Computed values

At the DFT (PBEsol) level, α-Mg (+4.5% biaxial strain in the (10-10) plane) shows a room-temperature resistivity of 4.2 uOhm cm. Experiment gives unstrained Mg (hcp, P63/mmc) a resistivity of 4.46 μΩ cm (293 K).
At the SevenNet-l3i5 (machine-learned potential) level, ordered Sn₀.₅Ge₀.₂₅Si₀.₂₅ [P4̄m2] shows an E_f of 0.07 eV/atom.
According to hybrid DFT (HSE06), MgSc2O4 [Fd-3m] has a computed E_gap of 5.73 eV.
According to PET-OMat-S (machine-learned potential), SnCuAg [F4̄3m] has a cell volume per atom of 19.8 Å³ per atom.
According to r²SCAN+U, AlFe₃O₆ [P3̄1c] has a cell volume per atom of 9.9 Å³ per atom.
According to DFT (r2SCAN), In₂BeMgTe₅ [P1] has an E_f of -0.57 eV/atom.
At the DFT (PBEsol) level, GaBP₂ [P3m1] (+3.6% biaxial strain in the (0001) plane) (remark: without LO-TO splitting) shows a highest-frequency Γ mode without LO–TO splitting of 697 cm^-1.
According to PBE0@PBE, HfZr3O8 [Pmm2] has a computed E_gap of 6.90 eV.
At the DFT (r2SCAN) level, Cu₂Sr₂O₅ [Aem2] shows a net spin moment of 0.00 μB/atom.
According to PBE+D3(BJ), ordered Cd₀.₅Zn₀.₅S [P4̄m2] (-1.2% biaxial strain in the (001) plane) has a lowest optical phonon frequency at Γ (imaginary shown as negative) of 52.21 cm^-1.
According to DFT (PBE), InTi₃N [Pm3̄m] has an E_f of -0.86 eV/atom.
According to MACE-MPA-0 (machine-learned potential), NbTa₂C₃ [I4/mmm] has a G_VRH of 204.6 GPa, a Young's modulus (Voigt–Reuss–Hill average) of 517.7 GPa, an elastic tensor component C11 of 630.4 GPa, an elastic tensor component C12 of 284.6 GPa, an elastic tensor component C13 of 189.9 GPa and an elastic tensor component C33 of 722.3 GPa.
At the DFT (r2SCAN) level, TaPbS₂ [P6₃/mmc] shows a computed E_gap of 0.00 eV. Experimentally, TaPbS2 (P63/mmc) has a band gap of 0 eV (a metal, no gap).
At the DFT (r2SCAN) level, Nb₃ErC₄ [P2/c] shows a density ρ of 8.53 g cm⁻³, an energy relative to competing phases of 10 meV/atom and a DOS at EF of 0.32 per eV per atom.
According to MACE-MPA-0 (machine-learned potential), cubic ReO3 [Pm-3m] has a lowest optical phonon frequency at Γ (imaginary shown as negative) of 229.7 cm^-1.
According to DFT (r2SCAN), Fe₄NaAs₄ [P4mm] has a density ρ of 4.71 g cm⁻³, an energy relative to competing phases of 109 meV/atom, an E_coh of 3.57 eV/atom and a DOS at EF of 0.35 per eV per atom.
According to DFT (r2SCAN), KNaI₂O₆ [P2₁] has a cell volume per atom of 16.7 Å³ per atom.
According to EAM (force field), W2Mo [P-3m1] has a lowest optical phonon frequency at Γ (imaginary shown as negative) of 142.6 cm^-1.
According to DFT (r2SCAN), YbSbO₄ [I4₁/amd] has a cell volume per atom of 14.2 Å³ per atom.
At the DFT (r2SCAN) level, SiO2 [P6222] shows an E_f of -3.01 eV/atom. In the lab, SiO2 (phase not stated) shows a formation enthalpy of -910.7 kJ/mol (298 K).
At the DFT (PBEsol) level, PdLiH [P4/mmm] shows a density ρ of 6.37 g cm⁻³ and a DOS at EF of 0.15 per eV per atom.
At the DFT (PBEsol) level, half-Heusler ScPtSb [F-43m] shows a density ρ of 9.579 g cm⁻³, a nearest-neighbor distance averaged over all atoms of 2.731 Å, an a of 6.307 Å and a mean distance between the platinum site and the 8 closest atoms of 2.731 Å. In the lab, ScPtSb (F-43m) shows a = 6.312 Å (powder).
According to SevenNet-0+D3(BJ) (machine-learned potential), CdCS3 [R-3c] (remark: without LO-TO splitting) has a highest-frequency Γ mode without LO–TO splitting of 825 cm^-1.
According to r²SCAN+rVV10, PbGe₅Te₆ [P3m1] has a density ρ of 6.43 g cm⁻³, an energy relative to competing phases of 58 meV/atom and an E_coh of 3.28 eV/atom.
According to DFT (r2SCAN), FeYCaTe₄ [Pmm2] has a net spin moment of 0.00 μB/atom.
At the DFT (PBE) level, LuRb₃Br₆ [R3̄c] shows a net spin moment of 0.00 μB/atom.
According to r²SCAN+rVV10, Bi₂Pt₃Te₂ [R3̄m] has a net spin moment of 0.00 μB/atom.
According to DFT (r2SCAN), SrAu2O4 [I41/a] (remark: without LO-TO splitting) has a highest-frequency Γ mode without LO–TO splitting of 624 cm^-1.
According to DFT (PBEsol), β-AlCo (+0.75% biaxial strain in the (111) plane) has an ab-plane electron-phonon resistivity at 300 K of 3.955 uOhm cm, a phonon contribution to the c-axis resistivity at 300 K of 3.883 uOhm cm, an electron-phonon coupling constant λ of 0.065 and an electron mean free path λ (300 K) of 61.79 nm. Experimentally, unstrained AlCo (Pm-3m) has a resistivity of 16.6 μΩ cm.
At the VASP (PBEsol) level, Nb-doped WS₂ (10^20.7 cm⁻³) grown at 900 °C with an anion share of 0.8 (remark: in holes, at the solubility limit) shows a log10 of the doping limit per cubic centimeter of 20.81.
According to r²SCAN+rVV10, CuBiSeCl₂ [Cmc2₁] has a cell volume per atom of 23.0 Å³ per atom.
At the DFT (PBEsol) level, ScAlN2 [P3m1] shows an a of 3.327 Å, a cell length c of 5.118 Å, a density ρ of 3.383 g cm⁻³, a nearest-neighbor distance averaged over all atoms of 1.940 Å, a shortest Al–X distance (X in the first shell) of 1.882 Å and a longest Al bond length in the first coordination shell of 1.979 Å.